Reported measurements

formula & method & volume of the unit cell [Å³] \\
\hline
TlBiS2 (R-3m, hexagonal axes, 12 atoms per cell, X-ray diffraction) & experiment & 319.9 \\
NaNb3O8 (Pmmn, 24 atoms per cell, diffraction) & experiment & 337.2 \\
Ba3InIr2O9 (hexagonal perovskite (6H type), P63/mmc, 30 atoms per cell, 300 K, neutron powder diffraction) & experiment & 426.7 \\
Ta7BiO19 (P-6c2, Z = 2, diffraction) & experiment & 671.1 \\
BaAg2GeSe4 (I222, Z = 2, single crystal, single-crystal X-ray diffraction) & experiment & 423.1 \\
La2O3 (cubic, Ia-3, Z = 16) & experiment & 1453 \\
Rb3Fe2Se4 (Pnma, Z = 4, 294 K, diffraction) & experiment & 1094 \\
Tm (hcp, P63/mmc, 2 atoms per cell, 298 K) & experiment & 60.62 \\
CsPbI3 (cubic perovskite, Pm-3m, 5 atoms per cell) & experiment & 248.8 \\
CeO2 (fluorite, Fm-3m, 12 atoms per cell, 0 K, quoted experiment) & experiment & 157 \\
NdBr3 (Cmcm, 16 atoms per cell, powder X-ray diffraction) & experiment & 476.8 \\
EuTl2 (P63/mmc, 6 atoms per cell, powder, diffraction) & experiment & 174.8 \\
La4Ni3O8 (I4/mmm, 30 atoms per cell, 15 K, neutron powder diffraction) & experiment & 409 \\
Nd3Co29Si4B10 (P4/nmm, Z = 2, diffraction) & experiment & 997 \\
AmI3O9 (P21/c, 52 atoms per cell, 203 K, diffraction) & experiment & 800.1 \\
LiLa2IrO6 (P21/c, 20 atoms per cell, diffraction) & experiment & 245.8 \\
EuC3O5N9H10 (Fmm2, Z = 4, 296 K, diffraction) & experiment & 1091 \\
GeS (Pnma, Z = 4, diffraction) & experiment & 163.9 \\
Tl4CdI6 (P4/mnc, Z = 2, 293 K, diffraction) & experiment & 818.4 \\
TmBe13 (NaZn13 type, Fm-3c, 112 atoms per cell) & experiment & 1059 \\
Ni3S2 (heazlewoodite, R32, hexagonal axes, 15 atoms per cell) & experiment & 203.8 \\
H5C2N4Cl (P21/c, Z = 4, 293 K, diffraction) & experiment & 535.1 \\
KNO3 (R3m, hexagonal axes, Z = 3, 398 K) & experiment & 234.9 \\
BiCaCu (BeZrSi type, P63/mmc, 6 atoms per cell) & experiment & 145 \\
Zr2Al3 (Fdd2, Z = 8) & experiment & 744.2 \\
GdH5C4SN2O7 (P21/c, 80 atoms per cell, 293 K, diffraction) & experiment & 847.7 \\
Bi2Se3 (Pnma, Z = 4, diffraction) & experiment & 562.2 \\
LaPd2P2 (ThCr2Si2 type, I4/mmm, 10 atoms per cell, X-ray powder diffraction) & experiment & 172.9 \\
Er3Os4Ge13 (Pr3Rh4Sn13 type, Pm-3n, 40 atoms per cell) & experiment & 721.5 \\
C5H3O2 (P21/c, Z = 4, 120 K, diffraction) & experiment & 401.1 \\
Ga3PO7 (R3m, hexagonal axes, 33 atoms per cell, single crystal, 293 K, single-crystal X-ray diffraction) & experiment & 364.9 \\
Fe2W (C14, P63/mmc, Z = 4, 298 K) & experiment & 149.9 \\